DFT results

PBEsol+DMFT at 600 K gives orthorhombic Ba1 Cr2 La2 O9 Ti1 (space group #65) a magnetic-ion share of the DMFT DOS at the gap edge where that share is smaller (0 if gapless or if a wide band sets the gap) of 40 %.
PBEsol+DMFT at 600 K predicts that tetragonal CuO (copper(II) oxide) (space group #139) (double counting: following, kelvin: 600) has a magnetic-ion share of the DMFT DOS at the gap edge where that share is smaller (0 if gapless or if a wide band sets the gap) of 65 %.
GGA-PBE predicts that PrOs3B2 (space group P6/mmm) has a ΔEf of -0.22 eV per atom.
GGA-PBEsol gives rock-salt BaO (space group Fm-3m) a bulk modulus B0 of 78 GPa. In the lab, it shows a bulk modulus of 69 GPa (NaCl type, mean cation polyhedral modulus, equals crystal's by symmetry).
r²SCAN+D4 gives cubic Bi1 Rh1 S1 (space group #198) a volume per atom of 19.5 A^3/atom.
HSE06 hybrid DFT predicts that TlPbCl3 (space group Cmcm) has a computed band gap of 3.61 eV.
r2SCAN meta-GGA gives rhombohedral Hg1 Pt1 (space group #166) a total magnetic moment per atom of 0.00 μB/atom.
PET-OMAD-S (machine-learned potential) predicts that tetragonal Cu1 Ru1 Ta2 (space group #139) has an elastic stiffness constant C44 of 86.37 GPa and a Poisson's ratio νH in the Hill approximation of 0.378.
GGA-PBE predicts that rhombohedral Ba1 O8 Te2 Tl2 (space group #166) has a minimum directional electron effective mass of 0.31 m0, a m*e along the heaviest axis of 0.63 m0, a m*_DOS,e of 0.48 m0, a splitting between the lowest and next conduction bands at the conduction band minimum of 0.82 eV, a minimum energy separation to the next conduction band for states near the CBM of 0.73 eV and a lowest hole effective mass in any crystal direction of 3.25 m0.
GGA-PBEsol predicts that monoclinic Ba1 F8 Lu2 (space group #12) has a PBEsol-BTE average phonon linewidth normalized by frequency at 300 K of 3.9 %, a smallest principal value of the PBEsol lattice thermal conductivity tensor at 300 K of 2.38 W/m·K, a PBEsol ratio of κph along the most conductive direction to κph along the least conductive at 300 K of 1.3, a lattice thermal conductivity along the most conductive direction at 300 K from the Boltzmann transport equation with PBEsol of 3.14 W/m·K, a phonon mean free path at 50% cumulative lattice thermal conductivity at 300 K (BTE, PBEsol) of 12.3 nm and an orientation-averaged κph at 300 K with all elements monoisotopic, from PBEsol Boltzmann transport of 2.67 W/m·K.
GGA-PBEsol predicts that α-MoB2 (space group P6/mmm) has a ΘD (elastic) of 759.0 K. Measurements on MoB2 (phase not stated) find a Debye temperature of 534 K (calorimetric, low temperature, acoustic modes only convention, low-temperature heat capacity).
GGA-PBEsol predicts that NaH (space group Fm-3m) (+2.4% uniaxial strain along [001], other dimensions held) has a total (electronic + ionic) dielectric constant of 10.0.
GGA-PBE gives tetragonal HfB4 (hafnium tetraboride) (space group #127) a ΔEf of -0.28 eV per atom.
r2SCAN meta-GGA gives cubic In1 Li1 Pd1 Ti1 (space group #216) a volume per atom of 15.9 A^3/atom.
r²SCAN+rVV10 predicts that TlH2PO3 (space group P1) has a total magnetic moment per atom of 0.00 μB/atom.
DD-RSH-CAM with spin-orbit coupling gives monoclinic B3 Ge1 Na1 (space group #8) a computed excess of the smallest direct bandgap over the fundamental bandgap at the DD-RSH-CAM level of 0.38 eV.
r2SCAN meta-GGA gives KHgPb (space group P63/mmc) a ΔEf of -0.20 eV per atom.
r2SCAN meta-GGA gives cubic Co1 Ru3 Ta4 (space group #229) a volume per atom of 15.5 A^3/atom.
GGA-PBEsol predicts that vacancy-ordered double perovskite rubidium hexachloroplatinate(IV) has a bulk modulus B0 of 14 GPa.
PET-OMat-S (machine-learned potential) predicts that a two-dimensional (2D) nanosheet of Ga1 In3 Te4 (+4.5% in-plane biaxial strain) has a ΔE vs. the undeformed cell of 25.71 meV per atom and an average in-plane stress (tensile positive) of 2.015 N/m.
r²SCAN+rVV10 gives SmSbSe (space group P4/nmm) a density of 7.48 g/cm3, a decomposition energy ΔEd (compound minus competing phases) of -68 meV per atom and an electronic density of states at the Fermi level N(EF) of 0.07 per eV per atom.
r²SCAN+rVV10 predicts that orthorhombic BaF2 (space group Pnma) has a total magnetic moment per atom of 0.00 μB/atom.
r2SCAN meta-GGA gives tetragonal BaS3 (barium trisulfide) (space group #113) a density of 3.85 g/cm3, a decomposition energy ΔEd (compound minus competing phases) of -28 meV per atom and a cohesive energy of 4.01 eV per atom. Experimentally, BaS3 (P-421m) has a density of 3.94 g/cm³ (single crystal, X-ray density, X-ray diffraction).
PBEsol, at 300 K with vibrations gives rhombohedral Er1 O2 Rb1 (space group #166) a finite-temperature volume V at 300 K (DFT-PBEsol, vibrations included) of 16.53 A^3/atom. Measurements on it find a volume of 16.66 Å³/atom (diffraction).